Computed values

DFT-HSE06 run on sillenite-type TiBi₁₂O₂₀, H interstitial defect (Hᵢ) finished: (+/-) thermodynamic transition level above the valence band edge = 2.97 eV, (+/-) thermodynamic transition level below the conduction band edge = 0.56 eV
r²SCAN+rVV10 run on LiBr3 in R-3m finished: effective mass of electrons in the (001) plane = 2.5 m_e, electron effective mass me* along the c direction = 0.13 m_e
r²SCAN + SOC run on Zn₂V₃N in P4₁32, conduction electrons (remark: The undoped crystal's own electrons and holes change the coefficient by 10 μV/K or more up to 10²¹ per cm³ at 300 K, up to 10²¹ at 600 K and up to 10²¹ at 900 K, and the second set's often at heavier doping and lower temperature too. Those values, of which some even have their sign reversed, hang on the overlap, and on giving electrons and holes the same relaxation time. r2SCAN can close a real gap. HSE06 gives these bands no gap) finished: thermoelectric power (TEP) at 600 K with doping of 1e+18 per cubic centimetre = -20 μV K⁻¹, thermoelectric power (TEP) at 600 K with doping of 1e+19 per cubic centimetre = -20 μV K⁻¹, thermoelectric power (TEP) at 600 K with doping of 1e+20 per cubic centimetre = -22 μV K⁻¹, thermoelectric power (TEP) at 600 K with doping of 1e+21 per cubic centimetre = -35 μV K⁻¹
r²SCAN+rVV10 run on SnNi₂Se₃ in R3̄m finished: lightness (L*) = 80, CIE a* = 0.00, yellowness (b*) = 4, C* value in CIELAB color space = 4
DFT-r2SCAN run on Mo₆V₅Hf in Immm finished: worst-axis resistivity scaling figure of merit ρ0 × λ = 9.22 ×10⁻¹⁶ Ω m²
DFT-r2SCAN run on Al₃CuYGd₂Si₂ in Amm2 finished: principal EFG component Vzz at the Gd site = 5.99 ×10²¹ V/m², EFG asymmetry parameter η at the Gd site = 0.35, Gd quadrupolar coupling constant CQ (absolute value) = 184 MHz, highest Gd NQR frequency = 93.9 MHz, principal EFG component Vzz at the Y site = 2.71 ×10²¹ V/m², EFG asymmetry parameter η at the Y site = 0.56
DFT-r2SCAN run on Al₂ZnCu₄Fe in P4/mmm finished: principal EFG component Vzz at the Fe site = -3.83 ×10²¹ V/m², EFG asymmetry parameter η at the Fe site = 0.00, principal EFG component Vzz at the Cu site = -1.99 ×10²¹ V/m², EFG asymmetry parameter η at the Cu site = 0.06, Cu quadrupolar coupling constant CQ (absolute value) = 10.6 MHz, highest Cu NQR frequency = 5.31 MHz
r²SCAN+rVV10 shifted to the HSE06 gap run on C₂₀H₂₂Mo₂N₂O₈ in P1̄ finished: static index of refraction (electronic only) = 2.08, high-frequency dielectric constant = 4.32, refractive index at 589 nm = 2.01, birefringence Δn at long wavelengths = 0.797, refractive-index anisotropy at 589 nm = 0.559, direct absorption edge (α = 1 μm⁻¹) = 1.24 eV
DFT-r2SCAN run on ReB2-type OsB₂ (remark: metallic, and in good metals electrons carry most of the heat) finished: Wiedemann–Franz electronic thermal conductivity at 300 K = 15 W/m·K, B/G = 1.70, longitudinal speed of sound = 6.82 km/s, speed of sound (transverse waves) = 3.92 km/s, mean sound speed = 4.35 km/s, θD = 622 K, minimum lattice thermal conductivity = 1.9 W/m·K; vs experimental value: OsB2 (orthorhombic, Pmmn): Debye temperature 550 K (ceramic, calorimetric, heat capacity)
DFT-r2SCAN run on Ti₃ZrC₂S₂ in P3m1 finished: imaginary part of the dielectric constant due to interband transitions at 0.5 eV = 58, imaginary part of the dielectric constant due to interband transitions at 0.75 eV = 48, imaginary part of the dielectric constant due to interband transitions at 1 eV = 36, imaginary part of the dielectric constant due to interband transitions at 1.25 eV = 27, imaginary part of the dielectric constant due to interband transitions at 1.5 eV = 17, imaginary part of the dielectric constant due to interband transitions at 2 eV = 13
r²SCAN+rVV10 run on LaPTe in Pnma finished: R at λ = 450 nm = 43 %, R at λ = 550 nm = 38 %, R at λ = 633 nm = 38 %, R at λ = 650 nm = 38 %
r²SCAN+rVV10 run on U₂Tl₂S₅ in Cmce finished: electron effective mass = 25.00 m_e